Calculated properties

| Formula | Symmetry | Case | Theory | Result | experiment |
|---|---|---|---|---|---|
| cubic perovskite ScRh$_{3}$B | - | - | r2SCAN meta-GGA | average volume per atom 13.7 A^3/atom | volume 13.56 Å³/atom (diffraction) |
| Li$_{4}$HgP$_{2}$ | R-3m, rhombohedral | - | HSE06 hybrid DFT | computed energy band gap 1.14 eV | - |
| Tl2Te | P63/mmc | - | r²SCAN+rVV10 | ρ 8.17 g/cm³; E$_{compound}$ − E$_{competing}$ phases 70 meV per atom; cohesive energy 2.68 eV per atom; electronic DOS g(E$_{F}$) 0.10 per eV per atom | Tl2Te (C2/c): cohesive energy 2.22 eV per atom (heats of formation) |
| Ba$_{3}$SrNb$_{2}$O$_{9}$ | P-3m1, trigonal | - | r2SCAN meta-GGA | G-modulus 56 GPa; E-modulus 141 GPa | - |
| zinc blende aluminum arsenide | F-43m, cubic | under biaxial strain of -0.8% in the (110) plane | GW (G₀W₀@PBE) | computed minimum vertical band gap 2.773 eV | unstrained AlAs (zincblende, F-43m): smallest direct gap 3.14 eV (300 K, transmission) |
| RbVF$_{3}$ | R-3m, rhombohedral | - | r²SCAN+U | average volume per atom 15.8 A^3/atom | RbVF3 (Pm-3m): volume 14.63 Å³/atom (diffraction) |
| K$_{2}$ZnSiSe$_{4}$ | I-42m, tetragonal | - | r2SCAN meta-GGA | pressure coefficient of the mean refractive index 30.70 10⁻³ per GPa; maximum stress-optic coefficient 22.03 per TPa; largest longitudinal-mode acousto-optic figure of merit 32.5 10⁻¹⁵ s³/kg | - |
| SnRu$_{2}$Mo$_{4}$Se$_{8}$ | P-1, triclinic | - | r²SCAN+rVV10 | computed energy band gap 0.00 eV | - |
| matlockite-type barium fluorobromide | P4/nmm, tetragonal | - | r²SCAN+rVV10 | computed energy band gap 5.32 eV | band gap 8.3 eV (excitation spectrum threshold) |
| YThS$_{2}$ | R-3m, rhombohedral | - | r2SCAN meta-GGA | ΔH$_{f}$ -2.14 eV per atom | - |
| BaRh$_{2}$B$_{2}$ | I4/mmm, tetragonal | - | r2SCAN meta-GGA | average volume per atom 17.5 A^3/atom | volume 17.24 Å³/atom (diffraction) |
| HfZrO2S2 | P21 | - | r²SCAN+rVV10 | ρ 6.61 g/cm³; E$_{compound}$ − E$_{competing}$ phases 0 meV per atom; cohesive energy 6.94 eV per atom | - |
| cadmoselite (cadmium selenide) | - | - | Stillinger-Weber (force field) | average volume per atom 27.7 A^3/atom | volume 28.05 Å³/atom (diffraction) |
| MgPd$_{3}$ | I4/mmm, tetragonal | - | DFT (PBEsol) | ρ(300 K) 12.7 μΩ·cm | - |
| Rb$_{2}$PbSnI$_{6}$ | P4/mmm, tetragonal | - | DFT (PBE) | harmonic mean of the directional hole effective masses 0.092 mₑ | - |
| Ru$_{3}$SnC | Pm-3m, cubic | - | r2SCAN meta-GGA | ρ 10.69 g/cm³; electronic DOS g(E$_{F}$) 0.265 per eV per atom | - |